Formula	Space group	System	Functional	Remark	Result	observed
Hf1 S2	P63/mmc, no. 194	neutral missing S atom, S-rich	r2SCAN+rVV10	Another defect let the crystal relax to a form that is 11 meV per atom lower, so the crystal is unstable at 0 K, and these numbers are for the undistorted form	unrelaxed formation energy E_f 4.59 eV; change in total magnetization 0.0 μB	-
Ag2 Rb2 S1 Se1	Amm2, no. 38	-	r2SCAN+rVV10	-	electron DOS effective mass 0.55 m0; electron effective density of states (Nc) at 300 K 1e+19 per cm³; energy distance from the lowest conduction band to the next 0.16 eV; valence-band hole effective mass 1.4 m0; density of states effective mass of holes 1.8 m0; effective density of states in the valence band at 300 K 6.3e+19 per cm³	-
K3Au5Tl	Imma	-	r2SCAN	-	atomic volume 26.4 Å³/atom	volume 25.82 Å³/atom (293 K, diffraction)
Mo1 Sn1 Ti2	P4/mmm, no. 123	-	HSE06	-	C13 109.3 GPa; C33 242.6 GPa; C44 79.65 GPa; isotropic Poisson ratio (VRH) 0.310; vL (polycrystal) 5.712 km/s; transverse sound velocity vt of the polycrystalline aggregate 2.999 km/s	-
Pt4 Sn5	P63/mmc, no. 194	-	r2SCAN	-	Pt 5d orbital occupancy per atom 9.0; occupied Pt 5d band center relative to the Fermi level -3.83 eV; Sn 5s orbital occupancy per atom 1.5; occupied Sn 5s band center relative to the Fermi level -7.64 eV; Sn 5p orbital occupancy per atom 2.5; occupied Sn 5p band center relative to the Fermi level -3.91 eV	-
In1 Sb4 Te7	P-3m1, no. 164	-	r2SCAN	-	calculated band gap 0.00 eV	-
Cu2 Ir2 Ni7	P-1, no. 2	-	r2SCAN	-	Ni 3d orbital occupancy per atom 8.8; occupied Ni 3d band center relative to the Fermi level -2.20 eV; Ir 5d orbital occupancy per atom 8.1; occupied Ir 5d band center relative to the Fermi level -3.57 eV; Cu 3d orbital occupancy per atom 9.7; occupied Cu 3d band center relative to the Fermi level -3.10 eV	-
Pd14InSb	P4/mmm	-	r2SCAN	-	optical reflectivity R at 450 nm 58 %; optical reflectivity R at 550 nm 61 %; optical reflectivity R at 633 nm 67 %; optical reflectivity R at 650 nm 67 %	-